DFT results

When orthorhombic TiZrN (Pmmn) is calculated with r2SCAN meta-GGA, the mean atomic volume is 14.4 Å³ per atom.

When monoclinic Sr3SeO6 (Cc) is calculated with r2SCAN meta-GGA, the mean atomic volume is 13.5 Å³ per atom.

We ran GGA-PBEsol on monoclinic Ba4SeS5 (Cm) and found that its mean atomic volume is 28.6 Å³ per atom.

When MnWO4 (P2/c) is calculated with HSE06 hybrid DFT, the mean atomic volume is 11.6 Å³ per atom. Experiment gives it a volume of 11.58 Å³/atom (diffraction).